According to MACE-MPA-0 (machine-learned potential), NdHgPO [#166] has a volume per atom of 20.4 Å^3/atom.
According to r²SCAN, Cu<sub>10</sub>Al<sub>3</sub> [#176] has a volume per atom of 12.0 Å^3/atom.
At the HSE06 level, ordered Ga<sub>0.5</sub>In<sub>0.5</sub>P<sub>0.25</sub>As<sub>0.75</sub> [#25] shows a volume per atom of 25.0 Å^3/atom.
At the r²SCAN+rVV10 level, CsCl4F [C2/m] shows a volume per atom of 32.1 Å^3/atom.
According to r²SCAN, CuNbO3 [P-1] has a volume per atom of 12.5 Å^3/atom. Measurements on CuNbO3 (C2/m) find a volume of 13.54 Å³/atom (diffraction).
At the r²SCAN level, tetragonal gadolinium niobate shows a volume per atom of 12.8 Å^3/atom.
At the r²SCAN level, RbCu<sub>2</sub>F<sub>7</sub> [#15] shows a volume per atom of 14.2 Å^3/atom.
At the PBEsol level, ordered ScP<sub>0.25</sub>As<sub>0.75</sub> [#65] (-1.5% [010] uniaxial strain) shows a volume per atom of 19.1 Å^3/atom.
According to r²SCAN+rVV10, Mg<sub>3</sub>SnTe<sub>4</sub> [#13] has a volume per atom of 27.7 Å^3/atom.
According to HSE06, Hf2Si [I4/mcm] (-2% uniaxial strain along [110]) has a volume per atom of 18.5 Å^3/atom.
At the PBEsol level, Sn<sub>2</sub>Nb<sub>2</sub>O<sub>7</sub> [#12] shows a volume per atom of 13.9 Å^3/atom.
According to PET-MAD-S 1.6 (machine-learned potential), KLuSe<sub>2</sub> [#164] has a volume per atom of 28.2 Å^3/atom.
At the r²SCAN level, Ba<sub>2</sub>Cr<sub>3</sub>As<sub>2</sub>O<sub>2</sub> [#139] shows a volume per atom of 19.2 Å^3/atom.
According to N12, LuRbO2 [R-3m] has a volume per atom of 18.4 Å^3/atom. Measurements on it find a volume of 15.98 Å³/atom (diffraction).
According to PBEsol, YV2Ga2 [I4/mmm] (at 20 GPa) has a volume per atom of 15.0 Å^3/atom.
According to r²SCAN, rhombohedral B<sub>13</sub>C<sub>2</sub> has a volume per atom of 7.4 Å^3/atom.
At the r²SCAN level, MgAs<sub>4</sub> [#92] shows a volume per atom of 23.5 Å^3/atom. Experimentally, it has a volume of 22.91 Å³/atom (diffraction).
According to SevenNet-0 (machine-learned potential), ordered HgS<sub>0.25</sub>Se<sub>0.5</sub>Te<sub>0.25</sub> [#160] has a volume per atom of 31.3 Å^3/atom.
At the rev-vdW-DF2 level, ordered Hf<sub>0.5</sub>Zr<sub>0.5</sub>SSe [#8] (+3% [010] uniaxial strain) shows a volume per atom of 24.0 Å^3/atom.
At the r²SCAN+rVV10 level, NaCuAl<sub>2</sub>Te<sub>4</sub> [#12] shows a volume per atom of 30.0 Å^3/atom.
According to r²SCAN+U, NdMn<sub>3</sub>V<sub>4</sub>O<sub>12</sub> [#148] has a volume per atom of 10.4 Å^3/atom.
According to r²SCAN, MnPt<sub>8</sub> [#71] has a volume per atom of 15.2 Å^3/atom.
According to r²SCAN, zinc-blende ZnS [#216] (+1% (110) biaxial strain) has a volume per atom of 19.8 Å^3/atom. Experimentally, unstrained ZnS (F-43m) has a volume of 19.78 Å³/atom (diffraction).
According to r²SCAN, a chemically disordered alloy of Al<sub>x</sub>Ti<sub>1−x</sub>N (x = 0.875) [#186] has a volume per atom of 10.7 Å^3/atom.
According to r²SCAN, Mg<sub>2</sub>TiSiN<sub>4</sub> [#31] (+1.5% (001) biaxial strain) has a volume per atom of 11.6 Å^3/atom.
At the HSE06 level, MoAg8 [I4/mmm] shows a volume per atom of 18.0 Å^3/atom.
At the r²SCAN level, Cu<sub>2</sub>RhO<sub>2</sub>F [#164] shows a volume per atom of 11.6 Å^3/atom.
At the r²SCAN level, Sc<sub>4</sub>CuGa<sub>3</sub> [#166] shows a volume per atom of 18.3 Å^3/atom.
At the r²SCAN+rVV10 level, C5H7N3S [P21/c] shows a volume per atom of 9.7 Å^3/atom. Measurements on it find a volume of 10.14 Å³/atom (153 K, diffraction).
At the LDA level, Pb<sub>2</sub>CdS<sub>2</sub>Te [#8] shows a volume per atom of 25.1 Å^3/atom.
According to PET-MAD-S 1.6 (machine-learned potential), Zn4S2SeTe [P3m1] has a volume per atom of 22.5 Å^3/atom.
At the HSEsol level, Al2SnO4 [Ama2] shows a volume per atom of 13.7 Å^3/atom.